Computed values

Q: What does r2SCAN meta-GGA give for Ag2PdLa3 in No. 65?
A: The reflectance (λ = 450 nm) is 48 %, the reflectance (λ = 550 nm) is 52 %, the reflectance (λ = 633 nm) is 43 % and the reflectance (λ = 650 nm) is 44 %.

Q: What does an estimate of Ce³⁺'s light (PBEsol ΔSCF and a learned potential's force constants) give for Li4BaSrCaSi2N6 in C2?
A: The estimated ΔE_Stokes(Ce³⁺) is 0.29 eV and the estimated FWHM of each of the two Ce³⁺ emission bands at room temperature is 223 meV.

Q: What does r²SCAN+U give for IrCoAgF6 in No. 163?
A: The principal component of the electric field gradient at the silver site is -2.25 ×10²¹ V/m², the EFG asymmetry (Ag) is 0.00, the principal component of the electric field gradient at the cobalt site is 9.81 ×10²¹ V/m², the EFG asymmetry (Co) is 0.00, the size of the Co NMR quadrupolar coupling CQ is 99.6 MHz and the highest Co NQR frequency is 21.3 MHz.

Task: estimate the r²SCAN+U result for Cr2FeCsO8 in No. 147.
Answer: net magnetic moment μ 0.00 μB/atom

Task: estimate the r²SCAN+rVV10 with HSE06 band edges result for Ba4As2O(110) (I4/mmm)/LaOS(110) (Cmce).
Answer: ΔEv (Ba4As2O relative to LaOS) 1.32 eV and ΔEc (Ba4As2O relative to LaOS) -0.06 eV

Task: estimate the r²SCAN shifted to the HSE06 gap result for M-NbYO4.
Answer: absorption threshold for vertical transitions at α = 1 μm⁻¹ 5.39 eV, calculated offset of the absorption onset above the band gap 0.15 eV, absorption threshold for vertical transitions at α = 10 μm⁻¹ 5.69 eV, direct-transition absorption coefficient α(589 nm) 0.00 per μm and ideal solar cell efficiency η (thickness L = 0.5 μm, direct absorption) 0.0 %

Q: What does r²SCAN+rVV10 give for MgSb3 in No. 63?
A: The reflectance (λ = 450 nm) is 58 %, the reflectance (λ = 550 nm) is 63 %, the reflectance (λ = 633 nm) is 67 % and the reflectance (λ = 650 nm) is 68 %.

Q: What does r2SCAN meta-GGA give for Eu3B2O6 in No. 15?
A: The C44 is 33.0 GPa, the C55 is 32.3 GPa, the C66 is 38.2 GPa, the C15 is 19.5 GPa, the C25 is 21.5 GPa and the C35 is 28.5 GPa.

Task: estimate the r²SCAN+rVV10 result for Fm-3m ScAs(100) on Pnma YScO3(001).
Answer: minimum atom–atom distance between film and substrate 2.03 Å and dipole potential step across the interface 0.66 eV

Q: What does r2SCAN meta-GGA give for Pd12Co3Ti4Sc in No. 160?
A: The D_calc is 9.74 g cm⁻³, the energy relative to competing phases is 50 meV atom⁻¹ and the electronic DOS g(EF) is 0.41 per eV per atom.

Q: What does r²SCAN+rVV10 give for Se-In-Sb glass (15 at.% In and 5 at.% Sb, balance Se) (remark: a learned potential made the glass)?
A: The material density is 4.88 g cm⁻³.

Q: What does r²SCAN+rVV10 give for Sc3Te4 in No. 65?
A: The unscreened free-carrier plasma energy ħω_p is 3.11 eV, the smallest principal value of unscreened ħω_p is 2.95 eV, the energy of the lowest plasmon mode is 0.89 eV, the spectral width of the transmission window above the plasmon is 0.00 eV, the opaque-surface solar absorptance α_sol is 66 % and the T_lum (film thickness 10 nm) is 40 %.

Task: estimate the r²SCAN+rVV10 result for BiC3N3H6S6 in No. 2.
Answer: average Bader volume of Bi 21.3 Å3, average Bader volume of C 8.3 Å3, average Bader volume of N 15.3 Å3, average Bader volume of H 3.6 Å3 and average Bader volume of S 28.0 Å3

Task: estimate the r²SCAN+rVV10 result for Ga2Te2S in No. 9 (at 600 kelvin).
Answer: frequency ω at which the normalized cumulative κL of 100 nm grains reaches 50% 31 cm^-1 and frequency ω at which the normalized cumulative κL of 100 nm grains reaches 90% 91 cm^-1

Task: estimate the r²SCAN+rVV10 with HSE06 band edges result for TiS2(0001) (P-3m1)/ZnAl2S4(111) (Fd-3m).
Answer: ΔEv (TiS2 relative to ZnAl2S4) 0.04 eV and ΔEc (TiS2 relative to ZnAl2S4) -2.76 eV

Task: estimate the HSE06 hybrid DFT result for CoRhMo2 in No. 47 (+3.6% strain applied along the [001] axis).
Answer: lowest zone-center optical phonon frequency (negative if imaginary) 139.8 cm^-1

Task: estimate the r2SCAN meta-GGA result for PbIn2La in No. 123.
Answer: worst-axis resistivity scaling figure of merit ρ0 × λ 12.7 ×10⁻¹⁶ Ω m²

Q: What does r²SCAN+U give for Co2K5O6 in No. 15?
A: The calculated direct gap Eg^dir is 1.54 eV.

Q: What does r2SCAN meta-GGA give for PbCuScSe3 in Cmcm?
A: The mean atomic volume is 22.5 Å³ per atom.

Task: estimate the r2SCAN meta-GGA result for the (11-20) surface plane of Rh5Y in No. 191.
Answer: E_vac − EF 4.28 eV

Task: estimate the r²SCAN+rVV10 with dielectric-dependent hybrid r²SCAN band edges result for CdTe(100) (F-43m)/ZnSnSb2(100) (I-42d), lattice match 3 (remark: not checked against measurements).
Answer: ΔEv (CdTe relative to ZnSnSb2) -1.26 eV and ΔEc (CdTe relative to ZnSnSb2) 0.03 eV

Task: estimate the r2SCAN meta-GGA result for AgNi3Co2 in No. 123.
Answer: mean atomic volume 11.8 Å³ per atom

Task: estimate the HSE06 hybrid DFT result for Mg6GeO8 in Fm-3m (temperature: 300).
Answer: lattice thermal cond. κ_latt ∥ c (T = 300 K, HSE06, Boltzmann eq.) 13.79 W/(m·K)

Task: estimate the MS0 result for neutral antisite vanadium on the tungsten sublattice in WV2 in No. 227 (supercell of 24 atoms, under tungsten-rich conditions).
Answer: E_f 0.22 eV